DFT results

Q: What does PBEsol+DMFT give for VRuPt2 (P4/mmm) (on the lattice of VFePt2)?
A: The electronic specific-heat coefficient γ is 14.404 mJ/(mol K²).

Q: What does PBEsol+DMFT give for HfPdBi (P-62m, #189)?
A: The electronic specific-heat coefficient γ is 5.535 mJ/(mol K²).

Measurements on FeTe2 (Pnnm) at ambient pressure find a heat capacity of 73.89 J/(mol K) (302.2 K) and a standard entropy of 100.2 J/(mol K) (298.15 K, calorimetry).
Q: What does DFT-PBEsol give for marcasite iron ditelluride (FeTe2) (P = 4.5 GPa)?
A: The softest optical mode frequency at q = 0 (negative if unstable) is 116.8 1/cm, the mean linear expansion coefficient α at room temperature is 7.416 ppm/°C, the Grüneisen parameter at room temperature is 1.502, the heat capacity at room temperature under constant pressure is 70.23 J/(mol K) and the absolute entropy at 298.15 K is 89.76 J/(mol K).

Task: estimate the PBEsol+DMFT at 600 K with a fixed double counting result for Co2NiCu5 (R-3m, #166) (double counting: fixed, bands: pbesol, kelvin: 600).
Answer: electronic heat capacity coefficient by DMFT 80.0 mJ/(mol K²)